First-principles data

* Ta$_{2}$Mn$_{3}$Al in Cmmm, No. 65: PET-OMat-S (machine-learned potential) (remark: without LO-TO splitting) top zone-centre optical mode 351 cm^-1
* BaGe$_{3}$S$_{4}$ in Cmmm, No. 65: PET-OMat-S (machine-learned potential) (remark: without LO-TO splitting) top zone-centre optical mode 261 cm^-1
* Ca6Sc2O in Fm-3m: HSE06 (remark: without LO-TO splitting) top zone-centre optical mode 239 cm^-1
* zinc-blende ZnS in F-43m: PET-MAD-S 1.6 (machine-learned potential) (remark: without LO-TO splitting) top zone-centre optical mode 277 cm^-1; vs lab value: highest zone-centre phonon 277.5 cm⁻¹ (16 K, Raman scattering)
* Rh$_{2}$AsBi in P2$_{1}$/c, No. 14: PBEsol (remark: without LO-TO splitting) top zone-centre optical mode 265 cm^-1
* La(SeO$_{3}$)F in P2$_{1}$/m, No. 11: r2SCAN (remark: without LO-TO splitting) top zone-centre optical mode 844 cm^-1
* GaAl$_{4}$N$_{5}$ in Imm2, No. 44, uniaxial strain ε = -0.5% along [100]: r2SCAN (remark: without LO-TO splitting) top zone-centre optical mode 804 cm^-1
* Mg1 Rb2 Si1 Te4 in I-42m, #121: PBEsol (remark: without LO-TO splitting) top zone-centre optical mode 344 cm^-1
* Ba2CrMoO6 in I4/mmm: r2SCAN+U (remark: without LO-TO splitting) top zone-centre optical mode 759 cm^-1
* Al$_{3}$B$_{2}$As$_{5}$ in Imm2, No. 44, +3% isotropic strain within the (100) plane: r2SCAN (remark: without LO-TO splitting) top zone-centre optical mode 566 cm^-1
* MnMoP$_{2}$ in P6$_{3}$/mmc, No. 194: PET-OMat-S (machine-learned potential) (remark: without LO-TO splitting) top zone-centre optical mode 417 cm^-1
* CsCl-type RhIn in Pm-3m, -3% biaxial strain in the (001) plane: HSE06 (remark: without LO-TO splitting) top zone-centre optical mode 185 cm^-1
* YRu2Cu3 in P6/mmm: HSE06 (remark: without LO-TO splitting) top zone-centre optical mode 299 cm^-1
* RbKPtTe$_{2}$ in Imm2, No. 44: SevenNet-l3i5+D3(BJ) (machine-learned potential) (remark: without LO-TO splitting) top zone-centre optical mode 176 cm^-1
* MgCdSTe in R3m, No. 160: r2SCAN (remark: without LO-TO splitting) top zone-centre optical mode 268 cm^-1
* Ge$_{7}$S$_{3}$Se$_{4}$ in R3m, No. 160: PET-OMAD-S (machine-learned potential) (remark: without LO-TO splitting) top zone-centre optical mode 260 cm^-1
* HfZrGe2O8 in Pm: SevenNet-l3i5 (machine-learned potential) (remark: without LO-TO splitting) top zone-centre optical mode 841 cm^-1
* Cd$_{2}$ZnSeTe$_{2}$ in Imm2, No. 44: PBEsol (remark: without LO-TO splitting) top zone-centre optical mode 183 cm^-1
* NbTaTi$_{2}$O$_{8}$ in C222, No. 21: MACE-MPA-0 (machine-learned potential) (remark: without LO-TO splitting) top zone-centre optical mode 654 cm^-1
* KSn(C$_{2}$O$_{4}$)F in P2$_{1}$/c, No. 14: r2SCAN+rVV10 (remark: without LO-TO splitting) top zone-centre optical mode 1739 cm^-1
* RbOH·H$_{2}$O in Cmc2$_{1}$, No. 36: r2SCAN (remark: without LO-TO splitting) top zone-centre optical mode 3704 cm^-1
* NbMnPt2 in I4/mmm: HSE06 (remark: not the ground state; without LO-TO splitting) top zone-centre optical mode 239 cm^-1
* NbMoSi in Fmmm, No. 69: PBEsol (remark: without LO-TO splitting) top zone-centre optical mode 459 cm^-1
* molybdenum(IV) telluride in P$\bar{6}$m2, No. 187: r2SCAN+rVV10 (remark: without LO-TO splitting) top zone-centre optical mode 293 cm^-1; vs lab value: MoTe2 (P63/mmc): highest zone-centre phonon 290 cm⁻¹ (micro-Raman)
* Li$_{2}$BaGeS$_{4}$ in I$\bar{4}$2m, No. 121: HSE06 (remark: without LO-TO splitting) top zone-centre optical mode 396 cm^-1
* GaGeSb$_{2}$ in R$\bar{3}$m, No. 166: optB88-vdW (remark: without LO-TO splitting) top zone-centre optical mode 135 cm^-1
* MnCo$_{7}$ in P$\bar{6}$m2, No. 187: PBEsol (remark: doubtful; without LO-TO splitting) top zone-centre optical mode 315 cm^-1
* dialuminum trisulfide in R$\bar{3}$c, No. 167, pressurized to 4 GPa: r2SCAN (remark: without LO-TO splitting) top zone-centre optical mode 439 cm^-1
* Pb$_{2}$CoTeO$_{6}$ in P$\bar{1}$, No. 2: r2SCAN+U (remark: has imaginary modes; without LO-TO splitting) top zone-centre optical mode 703 cm^-1
* MgPtPdSi in F$\bar{4}$3m, No. 216: PBEsol (remark: without LO-TO splitting) top zone-centre optical mode 315 cm^-1
* Fe3RhSi4 in R3: HSE06 (remark: doubtful; without LO-TO splitting) top zone-centre optical mode 430 cm^-1
* Li$_{4}$Ga$_{2}$Al$_{2}$Se$_{3}$S$_{5}$ in P1, No. 1: PET-MAD-S 1.6+D3(BJ) (machine-learned potential) (remark: without LO-TO splitting) top zone-centre optical mode 456 cm^-1